Calculated properties

AlCuGeS4 [I-4], S vacancy (V_S) by DD-RSH-CAM => transition level above valence band (+2/0) 1.01 eV, transition level below conduction band (+2/0) 2.67 eV
InPd5 [P-62m] by DFT-r2SCAN => interband ε2 (0.5 eV) 70, interband ε2 (0.75 eV) 52, interband ε2 (1 eV) 45, interband ε2 (1.25 eV) 36, interband ε2 (1.5 eV) 25, interband ε2 (2 eV) 18
Sr10As6O24S [P-3] by DFT-r2SCAN => hole mass (in the ab plane) 19 m_e
Lu(OH)2Br [P21/m] by r2SCAN+rVV10 => exfoliation energy 40.2 meV/Å², exfoliation energy 74 meV/atom, layer ionisation energy 6.82 eV, layer electron affinity 2.90 eV, layer thickness between outermost nuclei 5.61 Å
GaSrTeO6 [P-31c] by DFT-r2SCAN => states at the Fermi level 0.86 per eV per atom
rock-salt SnAs [Fm-3m] by PBEsol + spin-orbit coupling => plasma energy 8.9 eV, root mean square Fermi speed 1.48 ×10⁶ m/s, states of both spins at Fermi level 0.32 per eV per atom, electron phonon coupling lambda 0.47, transport electron phonon coupling 0.52, phonon energy below which half of the transport coupling lies 16 meV [observed: electron–phonon coupling constant 0.62 (by McMillan's formula, from transport and heat capacity measurements)]
YRu3B2 [P6/mmm] by r2SCAN, Reuss's bound at 300 K => Reuss bulk modulus at 300 K by r2SCAN 225.9 GPa
Mo2MnO4 [Fd-3m] by r2SCAN+U => gain of the lowest order found, collinear or not, over the try's own 0.0 meV per magnetic atom, gain of a non-collinear order with the crystal held 2.7 meV per magnetic atom, gain of a non-collinear order over the lowest collinear one 0.0 meV per magnetic atom, gain of a non-coplanar order over the lowest flat or collinear one 0.0 meV per magnetic atom, lead of the lowest order, collinear or not, over parallel spins 138 meV per magnetic atom, magnetisation with spins free to turn 0.00 T
NpLaRb2S4 [P2/m] by r2SCAN+rVV10 => mean Bader basin volume (Rb) 28.2 Å³, mean Bader basin volume (La) 21.4 Å³, mean Bader basin volume (Np) 21.7 Å³, mean Bader basin volume (S) 34.2 Å³
Pt9RuCr2 [P4/mmm] by DFT-r2SCAN => mean Bader basin volume (Cr) 9.5 Å³, mean Bader basin volume (Ru) 13.2 Å³, mean Bader basin volume (Pt) 16.3 Å³
Sn6Co6Ti(10-11) surface [P6/mmm], 12.0 Å film by DFT-PBEsol => net magnetic moment 0.07 μB per atom
Ga2Yb [P6/mmm] by DFT-r2SCAN => field gradient Vzz (Ga) 4.73 ×10²¹ V/m², field gradient's asymmetry (Ga) 0.00, quadrupole coupling size (Ga) 19.5 MHz, highest NQR line (Ga) 9.77 MHz
FeMg2O4 [Cmmm] by r2SCAN+U => percent change of axes for 1 percent of volume (a) 0.45, percent change of axes for 1 percent of volume (b) 0.28, percent change of axes for 1 percent of volume (c) 0.27
V5Cs3O14 [P31m] by DFT-r2SCAN => energy above hull 0.0 meV/atom, cohesive energy 5.52 eV/atom, density 3.80 g/cm³
CdRhPuO6 [P-31c] by r2SCAN+U => energy above hull 125 meV/atom, density 7.92 g/cm³
MoN [P63/mmc], +1.2% biaxial strain in the (10-10) plane by PET-OMAD-S (machine-learned potential) => energy relative to the unstrained cell 5.783 meV/atom, mean in-plane stress, positive in tension 7.733 GPa
cubic BaZrO3 [Pm-3m], -1% biaxial strain in the (110) plane by vdW-DF-C09 => volume 14.5 Å³ per atom [observed: unstrained BaZrO3 (Pm-3m): volume 14.73 Å³/atom (diffraction)]
ScSbO4 [Cmmm], electrons as charge carriers by r2SCAN + spin-orbit coupling => highest power factor over relaxation time (300 K) 2.6 ×10¹⁰ W/(m K² s), highest power factor over relaxation time (600 K) 7.4 ×10¹⁰ W/(m K² s), highest power factor over relaxation time (900 K) 15 ×10¹⁰ W/(m K² s)
Ga2ZnPt [Cmcm] by DFT-r2SCAN => interband ε2 (0.5 eV) 33, interband ε2 (0.75 eV) 39, interband ε2 (1 eV) 49, interband ε2 (1.25 eV) 33, interband ε2 (1.5 eV) 28, interband ε2 (2 eV) 20
In4NiBa [Cmcm] by DFT-r2SCAN => absorption of a small sphere in water (400 to 700 nm) 17 μm²/μm³, absorption of a small sphere in water (700 to 1350 nm) 3.9 μm²/μm³
ordered Hf0.25Zr0.75Se3 [Cm], -1.5% uniaxial strain along [010] by HSE06+D3 => calculated band gap 1.02 eV
PtNi6 [C2/m] by DFT-r2SCAN => formation energy -0.02 eV per atom
Ca2CuZn [Amm2] by DFT-r2SCAN => absorption of a small sphere in water (400 to 700 nm) 41 μm²/μm³, absorption of a small sphere in water (700 to 1350 nm) 4.5 μm²/μm³
beta-TeO2 [Pbca] by r2SCAN+D4 => density 5.73 g/cm³, energy above competing phases -59 meV/atom [observed: density 5.9 g/cm³ (tellurite)]
Np2MnCl8 [C2/m] by r2SCAN+U+rVV10 shifted to the HSE06 gap => refractive index at 589 nm (at 31° from c) 1.85, refractive index at 589 nm (at 35° from a) 1.92, refractive index at 589 nm (along b) 2.02
Ru deposited on GaSb (110) by r2SCAN with HSE06 band edges (remark: this method failed a lab check: a barrier's change between two contacts on one III–V crystal; this method failed a lab check: a barrier's change between two nitrides or other such compounds on Si or Ge) => electron barrier 0.275 eV, hole barrier 0.263 eV
URaO4 [Pbcm] by DFT-r2SCAN => field gradient Vzz (Ra) 13.7 ×10²¹ V/m², field gradient's asymmetry (Ra) 0.61, field gradient Vzz (U) 45.2 ×10²¹ V/m², field gradient's asymmetry (U) 0.38
CuPtSr2N [P4/mmm] by DFT-r2SCAN => resistivity times mean free path along worst axis 102 ×10⁻¹⁶ Ω m²
In3YS6 [P21/m] by DFT-r2SCAN => elastic constant (C44) 20.6 GPa, elastic constant (C55) 33.2 GPa, elastic constant (C66) 34.6 GPa, elastic constant (C15) 6.1 GPa, elastic constant (C25) 2.2 GPa, elastic constant (C35) 7.4 GPa
a-C:H (42 at.% H, ρ = 1.526 g/cm³) by r2SCAN+rVV10 (remark: a learned potential made the glass) => Cahill-Pohl minimum thermal conductivity at 300 K 1.6 W/(m K), Cahill-Pohl minimum thermal conductivity at high temperature 2.1 W/(m K), longitudinal speed of sound 7.25 km/s, transverse speed of sound 3.97 km/s
HfZr2Si2 [P4/mbm] by DFT-r2SCAN => interband ε2 (0.5 eV) 55, interband ε2 (0.75 eV) 40, interband ε2 (1 eV) 24, interband ε2 (1.25 eV) 19, interband ε2 (1.5 eV) 19, interband ε2 (2 eV) 19
cubic BaTe (100)/tetragonal CuInSe2 (110) heterojunction by r2SCAN+rVV10 with HSE06 band edges => valence offset (film less substrate) -0.0732 eV, conduction offset (film less substrate) 1.23 eV